DFT results

- CuH4O4Zn (Pc, No. 7): r²SCAN+rVV10 atomic volume 8.3 Å^3/atom
- BaCuFSb (P4/nmm, No. 129): r²SCAN+rVV10 atomic volume 22.4 Å^3/atom
- N4Nb3 (I-4m2, No. 119): r2SCAN density 7.29 g/cm³, energy relative to competing phases 84 meV/atom, cohesion energy 6.62 eV atom⁻¹, Fermi-level density of states 0.18 per eV per atom
- cubic BaF2, +3% uniaxial strain parallel to [110]: PBEsol frequency of the lowest Γ-point optical mode (negative values denote imaginary frequencies) 165.4 cm⁻¹, isotropic average of the lattice thermal conductivity tensor at room temperature 4.938 W m⁻¹ K⁻¹, isotropic average of the lattice thermal conductivity tensor at room temperature in the absence of isotopic disorder 4.947 W m⁻¹ K⁻¹ [experiment: unstrained BaF2 (Fm-3m): thermal conductivity = 11.7 W/(m K)]
- Hg2Mg2Te5Zn (010) (Cm, No. 8), slab thickness = 9.0 Å: PBEsol avg. NN distance r_NN 2.696 Å, vertical distance between the film's topmost and bottommost nuclei 7.494 Å, minimum interatomic distance 2.575 Å
- UBN (Cmcm), no spin: r2SCAN modulus of rigidity 155 GPa, Young modulus 383 GPa
- BaLaCrO4 (Cmc21), double counting: following, kelvin: 600: PBEsol+DMFT at 600 K spectral weight on magnetic ions normalised to the total at the poorer edge of the DMFT energy gap, assigned 0 if there is no gap or a broad band sets it 74 %
- AsPdS (Pca21, No. 29), wavelength: 633, thickness: 10: PBEsol lowest plasma energy ħω_p over all polarisations 3.23 eV, spectral reflectance at 633 nm 49 %, Q_LSP (−ε′/ε″) at 633 nm 0.00, L* value 74, CIELAB a* 3, CIELAB b* -1
- Cl2Fe (P63/mmc, No. 194): r²SCAN+rVV10 density 3.54 g/cm³, energy relative to competing phases 102 meV/atom, cohesion energy 3.56 eV atom⁻¹ [experiment: Cl2Fe (R-3m): cohesive energy = 3.47 eV per atom (heats of formation); Cl2Fe (hexagonal, R-3m): density = 3.16 g/cm³ (298 K)]
- CdClNZn (Pnma, No. 62): r2SCAN formation energy per atom -0.51 eV atom⁻¹
- cubic Na3SbSe4 (I-43m): the RPA on the volume (on PBEsol's orbitals) V_0 (RPA) 25.69 Å^3/atom [experiment: volume = 26.38 Å³/atom (diffraction)]
- Al2AsGaP2 (I-4m2, No. 119): PBE+D3 (remark: doubtful) CBM effective mass 0.34 m_e
- B2Fe2Mn3 (C2/c, No. 15): r2SCAN density 6.72 g/cm³, energy relative to competing phases 160 meV/atom, cohesion energy 4.59 eV atom⁻¹, Fermi-level density of states 0.57 per eV per atom
- BeHgTe3Zn (P3m1, No. 156): PET-OMAD-S (machine-learned potential) formation energy per atom -0.24 eV atom⁻¹
- KMgNa2P (P4/nmm, No. 129): r²SCAN+rVV10, from the optical spectrum conduction-electron plasma energy 3.38 eV
- KLiCdSe2 (P3m1): r²SCAN+rVV10 density 4.08 g/cm³, energy relative to competing phases -18 meV/atom, cohesion energy 3.04 eV atom⁻¹